First-principles data

compound, space group, experiment, theory, vibrational entropy at 298 K (HSE06) [J/(mol K)], lattice heat capacity at 298 K from HSE06 harmonic phonons [J/(mol K)], "ω_upper/ω_lower of the lowest phonon gap (HSE06, 1 if none)", HSE06 hybrid-functional frequency of the top Gamma-point mode excluding the LO shift [cm^-1], "wavenumber of the largest imaginary mode at the HSE06 level (written as negative, 0 if absent) [cm^-1]", "lowest zone-center optical phonon frequency (HSE06, imaginary shown as negative) [cm^-1]"
Ca3Sn2O7, No. 36, -, harmonic phonons in HSE06 (as a correction to r2SCAN's), 238, 238, 1.09, 723, 0, 97
Sr6PbO8, No. 225, -, harmonic phonons in HSE06 (as a correction to r2SCAN's), 398, 328, 1, 477, 0, 72
Li3LuO3, No. 148, -, harmonic phonons in HSE06 (as a correction to r2SCAN's), 116.9, 130.9, 1.22, 610, 0, 112
rock-salt SrO, Fm-3m, "standard entropy = 54.4 J/(mol K) (298 K), heat capacity = 45 J/(mol K) (298 K), highest zone-centre phonon = 224 cm⁻¹", harmonic phonons in HSE06 (as a correction to r2SCAN's), 55.0, 44.8, 1, 207, 0, 207
Ca6ZrO8, No. 225, -, harmonic phonons in HSE06 (as a correction to r2SCAN's), 296, 308, 1.03, 619, 0, 118
orthorhombic lanthanum indate (LaInO3), No. 62, -, harmonic phonons in HSE06 (as a correction to r2SCAN's), 120.0, 104.0, 1.04, 618, 0, 74
Zr3GeO8, No. 121, -, harmonic phonons in HSE06 (as a correction to r2SCAN's), 203, 218, 1.02, 777, 0, 129
SrCd3O4, No. 166, -, harmonic phonons in HSE06 (as a correction to r2SCAN's), 224.8, 177.6, 1, 476, 0, 69
β-NaFeO2-type zinc germanium nitride (ZnGeN2), -, "highest zone-centre phonon = 785.9 cm⁻¹ (single crystal, polarized micro-Raman)", harmonic phonons in HSE06 (as a correction to r2SCAN's), 66.4, 70.0, 1.33, 806, 0, 134
willemite-type zinc germanate (Zn2GeO4), -, "standard entropy = 145.1 J/(mol K) (298.15 K, third-law entropy from heat capacity measured from 0.5 to 400 K), heat capacity = 131.86 J/(mol K) (298.15 K), highest zone-centre phonon = 802 cm⁻¹ (micro-Raman)", harmonic phonons in HSE06 (as a correction to r2SCAN's), 144.2, 130.9, 1.26, 808, 0, 68
BeO, P42/mnm, "BeO (P63mc): standard entropy = 13.8 J/(mol K) (298 K), heat capacity = 25.76 J/(mol K) (300 K); BeO (bromellite, P63mc): highest zone-centre phonon = 1097 cm⁻¹ (Raman)", harmonic phonons in HSE06 (as a correction to r2SCAN's), 14.2, 25.4, 1, 1000, 0, 193